First-principles data

Zr2Mg4Sc (I4/mmm) by r2SCAN meta-GGA → electronic DOS at the Fermi energy 0.79 per eV per atom
Au4YCa (Amm2) by r2SCAN meta-GGA → Ca 3d projected DOS at the Fermi level (states/eV per Ca atom) 0.42, Y 4d projected DOS at the Fermi level (states/eV per Y atom) 0.92, Au 5d projected DOS at the Fermi level (states/eV per Au atom) 0.059
Pd4Y5Ge6 (Immm) by r2SCAN meta-GGA → Pd-site Vzz 6.28 ×10²¹ V/m², asymmetry parameter of the electric field gradient at Pd 0.28, magnitude of e²qQ/h at the Pd site 100 MHz, highest nuclear quadrupole resonance frequency of palladium 29.6 MHz
Pd2NbTe3 (P21/m) by r2SCAN+rVV10 → mean Bader effective charge QB of Pd -0.35 e, mean Bader effective charge QB of Nb 1.34 e, mean Bader effective charge QB of Te -0.21 e
Sn3GeO8 (Immm) by r2SCAN meta-GGA (remark: without LO-TO splitting) → top zone-centre optical mode 801 cm⁻¹
IrMnGe2 (P21) by r2SCAN meta-GGA → absolute local spin moment on Mn including SOC 3.06 μB
Sn2CuCa2 (C2/m) by r2SCAN meta-GGA → dNN(Cu–Sn) 2.64 Å, dNN(Ca–Sn) 3.21 Å
cubic perovskite VBaO3 by r2SCAN+U → vanadium site moment 0.94 μB, oxygen site moment -0.07 μB
Cd3PrP3 (P63/mmc) by r2SCAN meta-GGA → cell volume per atom 24.1 Å³/atom [experiment: volume = 23.51 Å³/atom (diffraction)]
Sn3In2Br8 (C2/m) by r2SCAN+rVV10 → energy separation between the two highest valence bands 0.51 eV
GaCo4CuSe8 (F-43m), at 300 kelvin by r2SCAN meta-GGA → frequency at 50% cumulative lattice thermal conductivity for 100 nm grains 66 cm⁻¹, frequency at 90% cumulative lattice thermal conductivity for 100 nm grains 141 cm⁻¹
trigonal lithium sodium sulfate by r2SCAN meta-GGA → mean Bader effective charge QB of Na 0.91 e, mean Bader effective charge QB of Li 0.91 e, mean Bader effective charge QB of S 4.09 e, mean Bader effective charge QB of O -1.48 e